Cs3Bi2Br9 [P-3m1] by r²SCAN shifted to the HSE06 gap+SOC => computed onset above band gap 0.16 eV, onset of direct absorption at 10 per μm 2.62 eV, direct absorption at 589 nm 0.00 per μm, efficiency of an ideal solar cell 0.5 μm thick by direct absorption 12.9 %
TaV2Ni6Zn3 [Cmmm] by PET-OMat-S (machine-learned potential) => shear modulus (Hill average) 73.48 GPa, Young's modulus (Hill average) 193.3 GPa, Poisson's ratio (Hill average) 0.316, longitudinal speed of sound in a polycrystal 5.418 km/s, transverse speed of sound in a polycrystal 2.813 km/s, elastic Debye temperature 405.1 K
Sr2MnSbO6 [I4/m] by DFT (r2SCAN) (remark: the magnetic order is undecided) => largest atomic moment 3.26 μB, magnetisation 0.37 T, lead of parallel spins over the best other order 3 meV per magnetic atom
Sr2PtGaN [P21/m] by DFT (r2SCAN) => plasma frequency 2.91 eV, rms Fermi velocity 4.93 ×10⁵ m/s, resistivity times mean free path 32.0 ×10⁻¹⁶ Ω m², lowest plasma frequency 1.79 eV, highest plasma frequency 4.21 eV, resistivity times mean free path along best axis 18.0 ×10⁻¹⁶ Ω m²
BaBiSe2F [P4/nmm], Se vacancy, site 2c at 0.25 0.25 0.8, in the growth that favours it most by r²SCAN+rVV10 with HSE06 band edges (remark: further charges may be stable; By its imaginary polar vibration the perfect crystal would distort at 0 K, and these numbers are for the undistorted form) => formation energy with Fermi level at valence band top (charge +2) -1.76 eV, formation energy with Fermi level at valence band top (charge +1) -0.71 eV, formation energy with Fermi level at valence band top (charge 0) 0.33 eV
SrIn4Sn4 [P42/nmc] by DFT (r2SCAN) => quadrupole coupling size (In) 128 MHz, highest NQR line (In) 20.2 MHz, field gradient Vzz (Sn) -9.26 ×10²¹ V/m², field gradient's asymmetry (Sn) 0.75
GdScS3 [Pnma] by DFT (r2SCAN) => volume 20.8 Å³/atom [experiment: volume = 21.24 Å³/atom (diffraction)]
ScMg3Zn4 [I4/mmm] by DFT (r2SCAN) => nearest neighbours (Mg–Zn) 2.83 Å, nearest neighbours (Sc–Zn) 2.83 Å
V4CP2 [P-62m], point defect Vac_P (q = 0), Wyck. 1b, frac. coords. 0 0 0.5, P-rich environment by DFT (r2SCAN) => unrelaxed formation energy 2.29 eV
CsTl2ScI6 [R3] by r²SCAN+rVV10 => mean Bader charge (Cs) 0.83 e, mean Bader charge (Tl) 0.60 e, mean Bader charge (Sc) 1.82 e, mean Bader charge (I) -0.64 e
TiBe2 [Fd-3m] by DFT (PBEsol) => resistivity at 300 K 36.0 μΩ cm
RuPt [R-3m] by hybrid DFT (HSE06) => lowest optical phonon at the zone centre (negative if imaginary) 60.21 cm⁻¹
Mg2PtSn2 [P-1] by DFT (r2SCAN) (remark: metallic, and in good metals electrons carry most of the heat) => bulk over shear modulus 3.84, longitudinal sound speed 3.25 km/s, transverse sound speed 1.43 km/s, mean sound speed 1.61 km/s, Debye temperature 171 K, minimum lattice thermal conductivity 0.43 W/(m K)
PdP2O6 [Pmna], hole transport by HSE06+SOC (remark: The holes are so heavy that they may hop rather than move in bands, which the calculation assumes) => highest power factor over relaxation time (300 K) 13 ×10¹⁰ W/(m K² s), highest power factor over relaxation time (600 K) 15 ×10¹⁰ W/(m K² s), highest power factor over relaxation time (900 K) 14 ×10¹⁰ W/(m K² s)
KAgCdS2 [P2/c] by DFT (PBEsol) => lowest optical phonon at the zone centre (negative if imaginary) 23.78 cm⁻¹, mean electronic relative permittivity 5.020, long-wavelength refractive index (mean over directions) 2.241
lithium aluminum oxide [I-42d] by r²SCANh => volume 10.0 Å³/atom [experiment: LiAlO2 (P41212): volume = 10.43 Å³/atom (345 K, diffraction)]